First-principles data

formula, space group, case, method, remark, result, expt.
monoclinic Ba3Ag2Ga2 intermetallic, "C2/m, #12", -, r²SCAN, -, spectral width of the indefinite-permittivity range 0.00 eV; average imaginary part of the interband relative permittivity (800–2500 nm) 21, -
orthorhombic TaVW intermetallic, "Imma, #74", "(101) face, half a layer of Ta termination above VW2", r²SCAN, -, E_vac − EF 4.08 eV, -
tetragonal Ca2MgRh4P3 (calcium magnesium rhodium phosphide), "P-4m2, #115", -, r²SCAN, -, Ca 3d partial density of states at the Fermi level per eV per Ca atom 0.25; Rh 4d partial density of states at the Fermi level per eV per Rh atom 0.39; P 3p partial density of states at the Fermi level per eV per P atom 0.34, -
tetragonal CaLi2InS4 (calcium lithium indium sulfide), "I-42m, #121", on the lattice of CaAg2InS4, r²SCAN, -, avg. NN distance rNN 2.548 Å; average Li-site bond length (4 nearest neighbors) 2.534 Å, -
orthorhombic SrPbSn2O6 (strontium lead tin oxide), "Imm2, #44", -, HISS, -, calculated minimum vertical band gap 4.722 eV, -
CsNa2Be6(BO3)5, C2, -, r²SCAN, signs depend on the cell's orientation, d22 coefficient for second-harmonic generation 0.63 pm/V; d23 coefficient for second-harmonic generation -0.46 pm/V; d14 coefficient for second-harmonic generation -0.21 pm/V; d16 coefficient for second-harmonic generation 0.01 pm/V, -
monoclinic Cu8Fe2O5(PO4)4, "C2, #5", -, r2SCAN+U and HSE06, -, longitudinal piezoelectric e constant maximised over direction 0.19 C/m2; maximum longitudinal piezoelectric strain coefficient 1.5 pC/N; maximum shear piezoelectric coefficient d 2.8 pC/N; absolute value of the hydrostatic piezoelectric modulus dh 1.0 pC/N; largest longitudinal open-circuit electric field per unit uniaxial stress 14.0 mV m/N; highest electromechanical coupling constant K² (thickness mode) 0.2 %, -
α-IrSn4, -, -, rev-vdW-DF2, -, calculated energy gap 0.00 eV, "IrSn4 (I41/acd): band gap 0 eV (a metal, no gap)"
tetragonal Li2LaGaO4 (lithium lanthanum gallium oxide), "I-42m, #121", -, r2SCAN+D3(BJ)-ATM, -, formation energy from the elements -2.67 eV/atom, -
monoclinic Li6Ho(BO3)3, "P2_1/c, #14", "nitrogen-for-oxygen substitution, site 4e at 0.35 0.69 0.16", r2SCAN with HSE06 band edges, 4f levels left out, (+/0) charge transition level above the VBM 0.67 eV; (+/0) charge transition level below the CBM 5.92 eV; (0/-) charge transition level above the VBM 2.48 eV; (0/-) charge transition level below the CBM 4.10 eV, -
triclinic CsCuIBr6, "P1, #1", -, r2SCAN+rVV10, -, absolute local spin moment on Cu including SOC 0.49 Bohr magnetons, -
monoclinic NaNO, "P2_1/c, #14", -, r²SCAN, -, elastic constant C11 106 GPa; elastic constant C12 38.3 GPa; elastic constant C13 24.3 GPa; elastic constant C22 78.4 GPa; elastic constant C23 28.2 GPa; elastic constant C33 58.0 GPa, -
tetragonal BeCd2HgS4 (beryllium cadmium mercury sulfide), "I-42m, #121", -, GGA-PBEsol, -, me* 0.15 m0, -
orthorhombic Zr3P (zirconium phosphide), "Pnma, #62", -, r²SCAN, -, small-sphere absorption in water over the 400–700 nm range 14 μm²/μm³; small-sphere absorption in water over the 700–1350 nm range 4.5 μm²/μm³, -
hexagonal Cr2FeN (chromium iron nitride), "P6_3/mmc, #194", -, GGA-PBEsol, -, formation energy from the elements -0.23 eV/atom, -
MnAu2Zn3, Cmmm, -, r²SCAN, -, elastic constant C11 148 GPa; elastic constant C12 109 GPa; elastic constant C13 112 GPa; elastic constant C22 155 GPa; elastic constant C23 94.3 GPa; elastic constant C33 151 GPa, -
monoclinic C5H13N3O5, "P2_1, #4", -, r2SCAN+rVV10, -, elastic constant C11 30.6 GPa; elastic constant C12 15.8 GPa; elastic constant C13 11.0 GPa; elastic constant C22 32.9 GPa; elastic constant C23 19.9 GPa; elastic constant C33 36.5 GPa, -
Ag2PO4, Fddd, -, r²SCAN, -, m(Ag) 0.25 Bohr magnetons; m(O) 0.10 Bohr magnetons, -
rhombohedral TiTa3O6 (titanium tantalum oxide), "R-3, #148", "(21-34) face, TiTa3O6 termination above TiTa3O6, from the bulk band edges", HSE, -, surface EA 2.75 eV, -
tetragonal NbNi8 intermetallic, "I4/mmm, #139", (411) face, GGA-PBEsol, -, E_vac − EF 4.84 eV, -
tetragonal MgZn2O3 (magnesium zinc oxide), "I-4m2, #119", at 4 GPa, AM05, -, calculated energy gap 1.62 eV, "MgZn2O3 (alloy, P63mc): band gap 3.99 eV (film, optical transmission)"
orthorhombic Ca2MgAsP, "Cmc2_1, #36", at 300 K, r²SCAN, -, wavenumber below which modes carry 50% of the heat in a polycrystal with 100 nm grains 74 cm-1; wavenumber below which modes carry 90% of the heat in a polycrystal with 100 nm grains 180 cm-1, -
monoclinic Cu2Pd3O8 (copper palladium oxide), "C2/m, #12", -, r2SCAN+U, -, formation energy from the elements -0.60 eV/atom, -
tetragonal TmCr4Al8 intermetallic, "I4/mmm, #139", -, r²SCAN, -, shortest Cr–Cr distance 2.59 Å; Cr–Al nearest-neighbor distance 2.60 Å; shortest Al–Al distance 2.73 Å; Tm–Al nearest-neighbor distance 3.12 Å, -